scheelite-type O4PbW by DFT-PBEsol => directionally averaged linear coefficient of thermal expansion (CTE) at 300 K 14.25 ×10⁻⁶ K⁻¹, Grüneisen parameter at 300 K 1.427, constant-pressure heat capacity at 300 K 120.18 J/(mol K), S(298.15 K) 165.24 J/(mol K) [experiment: linear thermal expansion coefficient = 26.8 10⁻⁶/K (O4PbW-I, scheelite type, along c, 300 to 450 K), heat capacity = 119.9 J/(mol K) (298 K), standard entropy = 167.4 J/(mol K) (298 K)]
Hf4SiGe3S4 (I-42m) by PET-OMAD-S (machine-learned potential) => directionally averaged linear coefficient of thermal expansion (CTE) at 300 K 9.058 ×10⁻⁶ K⁻¹, Grüneisen parameter at 300 K 1.588, constant-pressure heat capacity at 300 K 277.4 J/(mol K), S(298.15 K) 351.0 J/(mol K)
PbGe3O8 (Immm) by DFT-PBEsol => directionally averaged linear coefficient of thermal expansion (CTE) at 300 K 8.690 ×10⁻⁶ K⁻¹, Grüneisen parameter at 300 K 1.641, constant-pressure heat capacity at 300 K 224.8 J/(mol K), S(298.15 K) 214.2 J/(mol K)
hexagonal hafnium niobium boride (Hf3NbB8) (P6/mmm) by PET-OMAD-S (machine-learned potential) => directionally averaged linear coefficient of thermal expansion (CTE) at 300 K 6.797 ×10⁻⁶ K⁻¹, Grüneisen parameter at 300 K 1.612, constant-pressure heat capacity at 300 K 201.6 J/(mol K), S(298.15 K) 175.7 J/(mol K)
cubic C3Hf4N (Pm-3m) by DFT-PBEsol => directionally averaged linear coefficient of thermal expansion (CTE) at 300 K 5.587 ×10⁻⁶ K⁻¹, Grüneisen parameter at 300 K 1.686, constant-pressure heat capacity at 300 K 153.76 J/(mol K), S(298.15 K) 160.16 J/(mol K)
chalcopyrite LiGaTe2 (I-42d) by PET-OMAD-S (machine-learned potential) => directionally averaged linear coefficient of thermal expansion (CTE) at 300 K 16.65 ×10⁻⁶ K⁻¹, Grüneisen parameter at 300 K 1.053, constant-pressure heat capacity at 300 K 94.40 J/(mol K), S(298.15 K) 154.08 J/(mol K) [experiment: linear thermal expansion coefficient = 9.8 10⁻⁶/K (chalcopyrite, 303 to 563 K, variable-temperature powder XRD)]
rock-salt CsCl (Fm-3m) by PET-OMAD-S (machine-learned potential) => directionally averaged linear coefficient of thermal expansion (CTE) at 300 K 44.06 ×10⁻⁶ K⁻¹, Grüneisen parameter at 300 K 1.887, constant-pressure heat capacity at 300 K 52.92 J/(mol K), S(298.15 K) 105.56 J/(mol K) [experiment: CsCl (CsCl structure, Pm-3m): linear thermal expansion coefficient = 46.6 10⁻⁶/K (300 K, X-ray); CsCl (Pm-3m): Grüneisen parameter = 1.98 (298.15 K, thermodynamic), heat capacity = 52.5 J/(mol K) (298.15 K), standard entropy = 101.17 J/(mol K) (298 K)]
L10 AgPd (P4/mmm) by PET-OMAD-S (machine-learned potential) => directionally averaged linear coefficient of thermal expansion (CTE) at 300 K 12.77 ×10⁻⁶ K⁻¹, Grüneisen parameter at 300 K 2.197, constant-pressure heat capacity at 300 K 49.26 J/(mol K), S(298.15 K) 74.98 J/(mol K)
cubic BAs (F-43m) by DFT-PBEsol => directionally averaged linear coefficient of thermal expansion (CTE) at 300 K 3.974 ×10⁻⁶ K⁻¹, Grüneisen parameter at 300 K 0.805, constant-pressure heat capacity at 300 K 34.38 J/(mol K), S(298.15 K) 31.54 J/(mol K) [experiment: linear thermal expansion coefficient = 3.85 10⁻⁶/K (cubic, X-ray diffraction), Grüneisen parameter = 0.82 (295 K, from measured expansion), heat capacity = 34.99 J/(mol K) (298 K), standard entropy = 31.5 J/(mol K) (298 K)]
cubic intermetallic YScCu2 (Fm-3m) by PET-OMAD-S (machine-learned potential) => directionally averaged linear coefficient of thermal expansion (CTE) at 300 K 13.66 ×10⁻⁶ K⁻¹, Grüneisen parameter at 300 K 1.512, constant-pressure heat capacity at 300 K 98.28 J/(mol K), S(298.15 K) 162.40 J/(mol K)
cubic intermetallic CuRh3 (Pm-3m) by DFT-PBEsol => directionally averaged linear coefficient of thermal expansion (CTE) at 300 K 9.369 ×10⁻⁶ K⁻¹, Grüneisen parameter at 300 K 2.297, constant-pressure heat capacity at 300 K 100.52 J/(mol K), S(298.15 K) 132.72 J/(mol K)
zinc-blende CSi, pressure: 2 GPa by PET-OMAD-S (machine-learned potential) => directionally averaged linear coefficient of thermal expansion (CTE) at 300 K 2.241 ×10⁻⁶ K⁻¹, Grüneisen parameter at 300 K 0.675, constant-pressure heat capacity at 300 K 27.20 J/(mol K), S(298.15 K) 17.250 J/(mol K) [experiment: CSi (phase not stated) at ambient pressure: Grüneisen parameter = 0.76 (high-temperature value, thermal expansion); CSi (β cubic, F-43m) at ambient pressure: standard entropy = 4 cal/(mol K) (298 K); CSi (β, F-43m) at ambient pressure: linear thermal expansion coefficient = 4.7 10⁻⁶/K (whisker), heat capacity = 27.6 J/(mol K) (298 K, whisker)]
cubic BGa3P4 (P-43m) by DFT-PBEsol => directionally averaged linear coefficient of thermal expansion (CTE) at 300 K 4.852 ×10⁻⁶ K⁻¹, Grüneisen parameter at 300 K 0.751, constant-pressure heat capacity at 300 K 165.04 J/(mol K), S(298.15 K) 178.40 J/(mol K), refractive index difference ne − no 0.000
rock-salt INa by DFT-PBEsol => directionally averaged linear coefficient of thermal expansion (CTE) at 300 K 41.60 ×10⁻⁶ K⁻¹, Grüneisen parameter at 300 K 1.748, constant-pressure heat capacity at 300 K 52.14 J/(mol K), S(298.15 K) 97.50 J/(mol K) [experiment: linear thermal expansion coefficient = 48 10⁻⁶/K (NaCl type), Grüneisen parameter = 1.9 (298.15 K, thermodynamic), heat capacity = 52.1 J/(mol K) (298.15 K, evaluated compilation), standard entropy = 98.5 J/(mol K) (298 K)]
rock-salt BrLi, pressure: 5 GPa by DFT-PBEsol => directionally averaged linear coefficient of thermal expansion (CTE) at 300 K 23.04 ×10⁻⁶ K⁻¹, Grüneisen parameter at 300 K 1.580, constant-pressure heat capacity at 300 K 47.04 J/(mol K), S(298.15 K) 61.66 J/(mol K) [experiment: BrLi (Fm-3m) at ambient pressure: heat capacity = 49.8 J/(mol K) (298 K); BrLi (NaCl structure, Fm-3m) at ambient pressure: Grüneisen parameter = 1.94 (from thermal data); BrLi (cubic, Fm-3m) at ambient pressure: standard entropy = 74.1 J/(mol K) (298 K); BrLi (rock-salt, Fm-3m) at ambient pressure: linear thermal expansion coefficient = 49 10⁻⁶/K]
cubic C (Fd-3m) by DFT (LDA) => directionally averaged linear coefficient of thermal expansion (CTE) at 300 K 0.991 ×10⁻⁶ K⁻¹, Grüneisen parameter at 300 K 0.749, constant-pressure heat capacity at 300 K 6.118 J/(mol K), S(298.15 K) 2.262 J/(mol K) [experiment: linear thermal expansion coefficient = 1.05 10⁻⁶/K (diamond, 293 K, CVD diamond), Grüneisen parameter = 1.1 (diamond, 298 K, from expansion), heat capacity = 6.1 J/(mol K) (298.15 K, evaluated table of thermochemical data), standard entropy = 2.377 J/(mol K) (diamond, 298 K)]